{"compound": "Y3CuSiSe7", "space_group": "P63", "method": "r²SCAN", "electronic permittivity": 7.97, "ionic permittivity": 8.46, "refractive index": 2.82, "birefringence": 0.064, "reflectance below the gap": 0.227, "electronic polarisability [Å³ per formula unit]": 46.4}
{"compound": "monoclinic MgV2O6", "space_group": "C2/c", "method": "HSE", "electronic permittivity": 3.47, "refractive index": 1.86, "birefringence": 0.219, "reflectance below the gap": 0.091, "electronic polarisability [Å³ per formula unit]": 13.1}
{"compound": "tetragonal CrZrF6", "space_group": "I4/mmm", "method": "HSE", "electronic permittivity": 2.05, "refractive index": 1.43, "birefringence": 0.003, "reflectance below the gap": 0.031, "electronic polarisability [Å³ per formula unit]": 8.63}
{"compound": "tetragonal RbAuF4", "space_group": "I4/mcm", "method": "HSE", "electronic permittivity": 2.18, "refractive index": 1.48, "birefringence": 0.054, "reflectance below the gap": 0.037, "electronic polarisability [Å³ per formula unit]": 7.67}
{"compound": "tetragonal Cu2MgO4", "space_group": "I41/amd", "method": "HSE", "electronic permittivity": 4.88, "refractive index": 2.21, "birefringence": 0.761, "reflectance below the gap": 0.142, "electronic polarisability [Å³ per formula unit]": 10.6}
{"compound": "tetragonal CrSnGeO6", "space_group": "P42nm", "method": "r2SCAN+U and HSE06", "electronic permittivity": 5.27, "ionic permittivity": 19.0, "refractive index": 2.30, "birefringence": 0.047, "reflectance below the gap": 0.155, "electronic polarisability [Å³ per formula unit]": 12.9}
{"compound": "triclinic MnIn2GaO6", "space_group": "P1", "method": "HSE", "electronic permittivity": 4.52, "refractive index": 2.13, "birefringence": 0.154, "reflectance below the gap": 0.130, "electronic polarisability [Å³ per formula unit]": 14.5}
{"compound": "monoclinic Y2ZnO4", "space_group": "C2/m", "method": "HSE", "electronic permittivity": 3.57, "refractive index": 1.89, "birefringence": 0.059, "reflectance below the gap": 0.095, "electronic polarisability [Å³ per formula unit]": 10.8}
{"compound": "hexagonal Ba3(BO3)As", "space_group": "P63/mmc", "method": "r²SCAN", "electronic permittivity": 4.82, "ionic permittivity": 9.33, "refractive index": 2.20, "birefringence": 0.012, "reflectance below the gap": 0.140, "electronic polarisability [Å³ per formula unit]": 24.7}
{"compound": "otavite (CdCO3)", "method": "HSE", "electronic permittivity": 3.00, "refractive index": 1.73, "birefringence": 0.206, "reflectance below the gap": 0.072, "electronic polarisability [Å³ per formula unit]": 5.49, "expt.": "refractive index = 1.83 (at 589 nm, in the basal plane, tabulated mineral optical data)"}
{"compound": "monoclinic Ag(NO3)2", "space_group": "C2/c", "method": "HSE", "electronic permittivity": 4.60, "refractive index": 2.14, "birefringence": 0.802, "reflectance below the gap": 0.132, "electronic polarisability [Å³ per formula unit]": 15.9}
{"compound": "orthorhombic BaSr3S4", "space_group": "Cmmm", "method": "HSE", "electronic permittivity": 4.25, "refractive index": 2.06, "birefringence": 0.001, "reflectance below the gap": 0.120, "electronic polarisability [Å³ per formula unit]": 28.4}
{"compound": "rhombohedral CdIn4P4S", "space_group": "R3m", "method": "r2SCAN and r2SCAN+rVV10", "electronic permittivity": 8.76, "ionic permittivity": 3.15, "refractive index": 2.96, "birefringence": 0.043, "reflectance below the gap": 0.245, "electronic polarisability [Å³ per formula unit]": 43.8}
{"compound": "triclinic Y4Ti3O12", "space_group": "P-1", "method": "r²SCAN", "electronic permittivity": 4.46, "ionic permittivity": 13.6, "refractive index": 2.11, "birefringence": 0.101, "reflectance below the gap": 0.128, "electronic polarisability [Å³ per formula unit]": 30.7}
{"compound": "monoclinic KYb(BH4)4", "space_group": "C2/c", "method": "r2SCAN and HSE06", "electronic permittivity": 2.28, "refractive index": 1.51, "birefringence": 0.002, "reflectance below the gap": 0.041, "electronic polarisability [Å³ per formula unit]": 17.7, "highest polar longitudinal frequency [cm-1]": 2592}
{"compound": "tetragonal RbSn2Br5", "space_group": "I4/mcm", "method": "HSE", "electronic permittivity": 4.52, "refractive index": 2.13, "birefringence": 0.274, "reflectance below the gap": 0.130, "electronic polarisability [Å³ per formula unit]": 32.9}
{"compound": "hexagonal Tb3CuSnS7", "space_group": "P63", "method": "r²SCAN", "electronic permittivity": 7.13, "ionic permittivity": 8.08, "refractive index": 2.67, "birefringence": 0.023, "reflectance below the gap": 0.207, "electronic polarisability [Å³ per formula unit]": 41.3}
{"compound": "Sb2F7", "space_group": "P21/m", "method": "r2SCAN and r2SCAN+rVV10", "electronic permittivity": 2.66, "ionic permittivity": 18.7, "refractive index": 1.63, "birefringence": 0.116, "reflectance below the gap": 0.057, "electronic polarisability [Å³ per formula unit]": 11.3}
{"compound": "triclinic BaCuO2(O2)", "space_group": "P-1", "method": "HSE", "electronic permittivity": 4.09, "refractive index": 2.02, "birefringence": 0.587, "reflectance below the gap": 0.114, "electronic polarisability [Å³ per formula unit]": 10.9}
{"compound": "CuPdO2", "space_group": "Pmna", "method": "HSE", "electronic permittivity": 6.35, "refractive index": 2.52, "birefringence": 0.229, "reflectance below the gap": 0.186, "electronic polarisability [Å³ per formula unit]": 7.07}
{"compound": "rhombohedral BiNiO3", "space_group": "R3", "method": "HSE", "electronic permittivity": 6.31, "refractive index": 2.51, "birefringence": 0.066, "reflectance below the gap": 0.185, "electronic polarisability [Å³ per formula unit]": 9.39}
{"compound": "wolframite-type MgMoO4", "space_group": "P2/c", "method": "r2SCANh", "electronic permittivity": 4.27, "lowest optical vibration at Γ [cm⁻¹]": 111, "highest vibration at Γ, with the longitudinal shift [cm⁻¹]": 947}
{"compound": "triclinic Cu4P3Se4", "space_group": "P-1", "method": "HSE", "electronic permittivity": 8.20, "refractive index": 2.86, "birefringence": 0.320, "reflectance below the gap": 0.233, "electronic polarisability [Å³ per formula unit]": 37.2}
{"compound": "SrMg2(AsO4)2", "space_group": "P-1", "method": "HSE", "electronic permittivity": 2.80, "refractive index": 1.67, "birefringence": 0.030, "reflectance below the gap": 0.064, "electronic polarisability [Å³ per formula unit]": 15.0}
{"compound": "orthorhombic Bi3TaO7", "space_group": "C2221", "method": "HSE", "electronic permittivity": 5.63, "refractive index": 2.37, "birefringence": 0.046, "reflectance below the gap": 0.166, "electronic polarisability [Å³ per formula unit]": 23.7}
{"compound": "monoclinic K2Ti2O5", "space_group": "C2/m", "method": "HSE", "electronic permittivity": 3.16, "refractive index": 1.78, "birefringence": 0.081, "reflectance below the gap": 0.078, "electronic polarisability [Å³ per formula unit]": 14.0}
{"compound": "olivine Mn2GeS4", "method": "HSE", "electronic permittivity": 6.00, "refractive index": 2.45, "birefringence": 0.159, "reflectance below the gap": 0.177, "electronic polarisability [Å³ per formula unit]": 21.1}
{"compound": "triclinic BaMgZn2F8", "space_group": "P-1", "method": "HSE", "electronic permittivity": 2.13, "refractive index": 1.46, "birefringence": 0.054, "reflectance below the gap": 0.035, "electronic polarisability [Å³ per formula unit]": 11.0}
{"compound": "orthorhombic InAlSeS2", "space_group": "Cmc21", "method": "r2SCAN and r2SCAN+rVV10", "electronic permittivity": 5.88, "ionic permittivity": 4.48, "refractive index": 2.42, "birefringence": 0.214, "reflectance below the gap": 0.173, "electronic polarisability [Å³ per formula unit]": 17.3}
{"compound": "FeZr3F15", "space_group": "R-3c", "method": "r2SCAN+U and HSE06", "electronic permittivity": 2.62, "ionic permittivity": 8.36, "refractive index": 1.62, "birefringence": 0.001, "reflectance below the gap": 0.056, "electronic polarisability [Å³ per formula unit]": 19.1}
{"compound": "chalcopyrite CuAlTe2", "method": "r2SCANh", "electronic permittivity": 7.83, "lowest optical vibration at Γ [cm⁻¹]": 61, "highest vibration at Γ, with the longitudinal shift [cm⁻¹]": 337}
{"compound": "MgGa4O7", "space_group": "C2/c", "method": "r²SCAN", "electronic permittivity": 3.22, "ionic permittivity": 10.3, "refractive index": 1.79, "birefringence": 0.048, "reflectance below the gap": 0.081, "electronic polarisability [Å³ per formula unit]": 14.9}